DFT results

* YScTa [I4mm]: SevenNet-l3i5 (machine-learned potential) lowest optical-branch frequency at the BZ center (negative for an imaginary mode) 76.92 1/cm
* rutile ZnF<sub>2</sub>: B3LYP G (polycrystalline average) 37.8 GPa, polycrystalline Young's modulus E 101 GPa, effective isotropic Poisson ratio 0.338, elastic constant C<sub>11</sub> 122 GPa, elastic constant C<sub>12</sub> 86.9 GPa, elastic constant C<sub>13</sub> 85.3 GPa; vs expt.: shear modulus 39.33 GPa (rutile, 298 K, Hill average of single-crystal constants, ultrasonic pulse), Poisson's ratio 0.334 (rutile, 296 K, Hill average from single-crystal elastic constants, ultrasonic pulse), C11 125.5 GPa, C12 91.8 GPa, C13 83 GPa
* Mg3WN4 [Pmn21]: r2SCAN temperature coefficient of the valence band edge at 300 K (fixed lattice) 0.31 meV/K, zero-point shift ΔE<sub>VBM</sub> without lattice expansion 186 meV, VBM renormalization at 300 K without thermal expansion 240 meV
* LaIrCu<sub>4</sub> [Cmmm], 193Ir nuclear gamma resonance (NGR) spectrum: r2SCAN Ir isomer shift relative to Ir metal 0.64 mm/s